KTlCuBr4 (No. 2) by r²SCAN+U+rVV10 → maximum sphere-projected spin moment 0.43 μ_B
orthorhombic Na2S5(011) on top of rhombohedral MgTiO3(10-14) by r²SCAN+rVV10 → interfacial work of separation 0.502 J m⁻², smallest cross-interface atomic separation 2.21 Å, interfacial dipole shift -0.808 eV
ZrCu4Zn5 (No. 123) by r²SCAN → formation energy per atom -0.14 eV atom⁻¹
Ta9MnFe10Sb10 (P-4m2) by r²SCAN (remark: the magnetic order is undecided) → maximum local magnetic moment 3.74 μ_B, saturation magnetic polarisation Js 0.05 T, absolute value of the spin polarization at EF 100 %, ferromagnetic stabilization energy relative to the lowest competing magnetic order 0.0 meV per magnetic atom
BaYS2 (No. 166) by r²SCAN+rVV10 → reflectance at a wavelength of 450 nm 6 %, reflectance at a wavelength of 550 nm 3 %, reflectance at a wavelength of 633 nm 44 %, reflectance at a wavelength of 650 nm 54 %
Ho2Ni2Cd3 (No. 65), (1 3 1) slab, without spin polarization by r²SCAN → γ_surf 1.04 J m⁻²
Ba10Cu5O17 (No. 2) by r²SCAN → Ba-5d N(EF) per eV per Ba atom 0.031, Cu-3d N(EF) per eV per Cu atom 0.54, O-2p N(EF) per eV per O atom 0.29
Zr3Zn2In (No. 123) by r²SCAN → stiffness matrix element C11 134 GPa, stiffness matrix element C12 80.7 GPa, stiffness matrix element C13 99.8 GPa, stiffness matrix element C33 126 GPa, stiffness matrix element C44 77.1 GPa, stiffness matrix element C66 51.4 GPa
BaLa5In4 (No. 123) by r²SCAN → C_abs/V of a small sphere in water (400–700 nm) 21 μm²/μm³, C_abs/V of a small sphere in water (700–1350 nm) 4.6 μm²/μm³
Cu3Zn (No. 25) by HSE (remark: doubtful: it includes the strain energy of another functional's geometry) → formation energy per atom -0.05 eV atom⁻¹; vs experiment: Cu3Zn (phase not stated): formation enthalpy = -30.1 kJ/mol (298 K)
Ba4ZnN (I41/a) by r²SCAN → nearest-neighbour Ba–N distance 2.53 Å, nearest-neighbour Ba–Zn distance 3.55 Å
Mg3Al2Si3O12 (Ia-3d) by PBE0 → orientation-averaged shear modulus G 90.7 GPa, isotropic modulus of elasticity E 231 GPa, polycrystalline Poisson's ratio ν 0.277, C11 296 GPa, C12 111 GPa, C13 111 GPa; vs experiment: shear modulus = 90 GPa (garnet), Poisson's ratio = 0.274 (295 K, Voigt-Reuss-Hill average of measured elastic constants), C11 = 296.2 GPa (garnet, Brillouin scattering), C12 = 111 GPa (pyrope, single crystal, 298 K, adiabatic)
Pt3Ca on amorphous Al2O3 by r²SCAN (remark: a learned potential made the glass) → vacuum work function of the electrode cleaved from the insulator 2.70 eV, unrelaxed work of separation 2.23 J m⁻²
C8H12FeN2O4S (Pmc21) by r²SCAN+rVV10 → Neel temperature 5.4 K, T_ord (mean field) 9.5 K, Curie-Weiss temperature θCW -6.8 K, spin-wave bandwidth 1.4 meV, maximum magnon velocity 0.68 km/s, smallest spin wave velocity 0.24 km/s
monoclinic LiVO3, hole transport by HSE06 + spin-orbit coupling (remark: The holes are so heavy that they may hop rather than move in bands, which the calculation assumes) → absolute Seebeck coefficient S(T = 600 K) at doping level N = 1e+18 cm⁻³ 830 μV K⁻¹, absolute Seebeck coefficient S(T = 600 K) at doping level N = 1e+19 cm⁻³ 631 μV K⁻¹, absolute Seebeck coefficient S(T = 600 K) at doping level N = 1e+20 cm⁻³ 433 μV K⁻¹, absolute Seebeck coefficient S(T = 600 K) at doping level N = 1e+21 cm⁻³ 235 μV K⁻¹
Ca2Cu9Au (No. 25) by r²SCAN → magnetic moment per atom 0.00 μB per atom
CaRhCoP2 (No. 119) by PET-OMat-S (machine-learned potential) → GH 65.09 GPa, E_Hill 163.6 GPa, C11 198.3 GPa, C12 55.29 GPa, C13 80.17 GPa, C33 178.8 GPa
ScAg8Zn2 (No. 12) by r²SCAN → C_abs/V of a small sphere in water (400–700 nm) 15 μm²/μm³, C_abs/V of a small sphere in water (700–1350 nm) 3.1 μm²/μm³
amorphous In10S71Se19 by r²SCAN+rVV10 (remark: a learned potential made the glass) → dens. 2.941 g/cm3, tensile modulus 12.645 GPa, CN_avg 2.373, average nearest-neighbor bond length 2.292 Å, energy of formation from the elements -0.049 eV atom⁻¹
CO2 (No. 205), under an applied pressure of 3 GPa by TASK (remark: doubtful) → electron band mass 5.63 m0
Ca2YSnO (No. 123) by r²SCAN → Vzz at the Ca nucleus -2.58 ×10²¹ V/m², electric field gradient asymmetry η at the calcium nucleus 0.53, absolute value of eQV_zz/h at the calcium nucleus 2.55 MHz, highest-frequency Ca NQR line 0.530 MHz, Vzz at the Y nucleus -6.99 ×10²¹ V/m², electric field gradient asymmetry η at the yttrium nucleus 0.00
KAgHoCl5 (No. 15) by r²SCAN+rVV10 → energy separation ΔE to the next valence band 0.02 eV
chalcopyrite MgSnSb2, Li_Mg center by HSE → acceptor ionization energy (1-/0) 0.02 eV, (1-/0) level's depth below the conduction band minimum 1.00 eV
Cu3SnF8 (No. 21) by r²SCAN → average volume per atom 14.3 Å³/atom